First-principles data

DFT-r2SCAN run on CdLu2S4 thiospinel finished: calculated band gap = 1.6 eV [measured: band gap 2.5 eV (powder, 300 K, optical)]
DFT-r2SCAN run on LuCeSe2 [R-3m, No. 166] finished: magnetic moment = 0.0 μB/atom